First-principles data

Formula & Space group & System & Functional & Remark & Result & experiment \\
\hline
CdI2-type HfSe2 & - & [1-100], [11-20] shear strain component = +2.4% & PET-MAD-S 1.6+D3(BJ) (machine-learned potential) & - & strain energy per atom 2.156 meV atom⁻¹; τ 1.135 GPa & - \\
Ir5CoAl4 & P4/mmm & - & r2SCAN & doubtful: the run may have ended in a false, metastable or unconverged electronic or spin state & total magnetic moment per atom 0.29 Bohr magnetons per atom & - \\
Co1 Te2 & Pnnm, No. 58 & - & PBEsol & - & mean atomic volume 20.9 Å³/atom & volume 21.60 Å³/atom (diffraction) \\
body-centered tetragonal NbO2 & I41/a, No. 88 & C-on-O substitution (CO), site (0.01, 0.37, 0.99), multiplicity 16, Wyckoff letter f & r²SCAN with HSE06 band edges & further charges may be stable; The perfect crystal gains by a distortion that a defect or a carrier set off in another calculation, so it is probably unstable at 0 K, and these numbers are for the undistorted form & charge-state transition level (0/1-) referenced to the VBM 0.97 eV; charge-state transition level (0/1-) under the CBM 0.53 eV; charge-state transition level (1-/2-) referenced to the VBM 1.05 eV; charge-state transition level (1-/2-) under the CBM 0.45 eV & - \\
Cd1 Mg2 Te3 & Cc, No. 9 & In-on-Cd substitution (InCd) & r²SCAN+rVV10 with HSE06 band edges & - & N_unpaired (q = +1) 0.00; N_unpaired (q = 0) 1; N_unpaired (q = -1) 0.00 & - \\
Co1 Hf3 In1 & P21/m, No. 11 & - & r2SCAN & - & Hf 5d projected DOS at the Fermi level (states/eV per Hf atom) 0.70; Co 3d projected DOS at the Fermi level (states/eV per Co atom) 0.61; In 5s projected DOS at the Fermi level (states/eV per In atom) 0.047; In 5p projected DOS at the Fermi level (states/eV per In atom) 0.42 & - \\
Co1 Sc1 Ti2 & P21/m, No. 11 & - & r2SCAN & - & formation energy -0.12 eV/atom & - \\
C14H8Cl2N4O2 & C2/m & - & r²SCAN+rVV10 & - & avg. Bader charge (C) 0.51 e; avg. Bader charge (H) 0.11 e; avg. Bader charge (O) -1.19 e; avg. Bader charge (N) -1.29 e; avg. Bader charge (Cl) -0.21 e & - \\
wurtzite AlAs & P63mc & - & r2SCAN & - & maximum polar-mode LO frequency ωLO 398 cm⁻¹ & AlAs (F-43m): zone-centre LO phonon 400 cm⁻¹ (298 K) \\
Ba3 Mo2 O9 Sr1 & P-3m1, No. 164 & - & r²SCAN+U & - & principal EFG component Vzz at the Sr site -6.60 ×10²¹ V/m²; EFG asymmetry (Sr) 0.00; Sr quadrupolar coupling constant CQ (absolute value) 48.6 MHz; highest Sr NQR frequency 8.11 MHz; principal EFG component Vzz at the Mo site -14.3 ×10²¹ V/m²; EFG asymmetry (Mo) 0.00 & - \\
In2 S2 Se1 & P-3m1, No. 164 & - & r²SCAN+rVV10 & - & avg. Bader charge (In) 1.35 e; avg. Bader charge (Se) -0.97 e; avg. Bader charge (S) -0.87 e & - \\
(103)-oriented Cu1 Ga2 La1 Pd1 surface & P4/nmm, No. 129 & - & r2SCAN & - & surface formation energy 1.12 J m-2 & - \\
Ge2Te2Se & Cmc21 & - & r²SCAN+rVV10 & - & formation energy -0.05 eV/atom & - \\
GaRhS3 & Pnma & - & r²SCAN with spin–orbit coupling & - & undoped electrical conductivity over relaxation time along the a axis at 900 K 0.00032 ×10¹⁸ per Ω m s; intrinsic σ/τ along b at 900 K 0.00068 ×10¹⁸ per Ω m s; conductivity-to-relaxation-time ratio (undoped, c direction, 900 K) 0.00030 ×10¹⁸ per Ω m s & - \\
TlScF6 & R-3 & at 15 GPa & HSE06 & - & lowest Γ-point phonon frequency excluding acoustic modes (imaginary reported as negative) 33.55 cm⁻¹ & - \\
As1 K1 O6 Te1 & P312, No. 149 & - & r2SCAN & - & lattice contribution to the thermal conductivity at room temperature, maximized over direction (Boltzmann equation, r2SCAN functional) 11.27 W/(m·K) & - \\
BaYBr5 & C2/c & - & r²SCAN+rVV10 & - & effective mass of electrons along the crystallographic c axis 0.82 m0; electron effective mass along [010] 4.5 m0; me* (⊥ bc) 9.6 m0 & - \\
PrPt & Pnma & - & r2SCAN & - & resistivity–mean free path product along the worst axis 26.0 ×10⁻¹⁶ Ω m² & - \\
β-MnS & - & - & HSEsol & - & unit-cell parameter a 5.551 Å & a = 5.61 Å (β (red), zinc blende) \\
Ge1 Mg2 Sn1 Sr1 & I4mm, No. 107 & - & r2SCAN & - & bare plasma frequency ωpl 2.79 eV; √⟨v_F²⟩ 5.71 ×10⁵ m/s; interconnect figure of merit ρλ 37.8 ×10⁻¹⁶ Ω m²; minimum unscreened plasma frequency 2.76 eV; plasma frequency along the direction where it is highest 2.81 eV; product of bulk resistivity and mean free path (ρ0λ) along the optimal axis 35.7 ×10⁻¹⁶ Ω m² & - \\
Co1 La1 O6 Po1 & P312, No. 149 & - & WC & doubtful & mh* (harmonic average over directions) 3.020 m0 & - \\
As1 P4 Y1 & P21/m, No. 11 & at T = 600 K & r2SCAN & - & 100 × F_cubic/F_harmonic at classical thermal displacements 23; 4ph percentage of the scattering rate of heat-carrying modes 7; coherences' conductivity κC as a percentage of total lattice thermal conductivity 3 & - \\
Dy1 Li2 Nd1 O2 Se2 & P4mm, No. 99 & - & r²SCAN shifted to the HSE06 gap & 4f levels left out & direct absorption onset at α = 1 μm⁻¹ 4.36 eV; calculated energy difference ΔE (absorption onset minus band gap) 0.86 eV; direct absorption onset at α = 10 μm⁻¹ 4.48 eV; optical absorption coefficient for vertical transitions at a wavelength of 589 nm 0.00 per μm; ideal solar conversion efficiency of a 0.5 micron thick PV cell without phonon-assisted absorption 0.2 % & - \\
Hg1 Na4 P2 & R-3m, No. 166 & interstitial P (P_{i}), in the growth limit that most favours this defect & r²SCAN+rVV10 with HSE06 band edges & - & defect formation energy ΔHD,q (q = +3, EF = EV) 1.47 eV; defect formation energy ΔHD,q (q = +2, EF = EV) 0.96 eV; defect formation energy ΔHD,q (q = +1, EF = EV) 0.91 eV & - \\